{"compound": "1T-titanium diselenide", "system": "uniaxially strained by -1.2% along [11̄00]", "measured": "unstrained TiSe2 (P-3m1): volume = 21.60 Å³/atom (diffraction)", "method": "rVV10", "volume [Å³ per atom]": 22}
{"compound": "monoclinic C₁₃H₁₄BrNO", "space_group": "P2₁", "method": "r²SCAN+rVV10", "volume [Å³ per atom]": 10}
{"compound": "tetragonal U₃Fe₂C₅ (uranium iron carbide)", "space_group": "I4/mmm", "method": "r2SCAN meta-GGA", "volume [Å³ per atom]": 12}
{"compound": "TiNbRu3Ga", "space_group": "Amm2", "method": "HSEsol", "volume [Å³ per atom]": 14}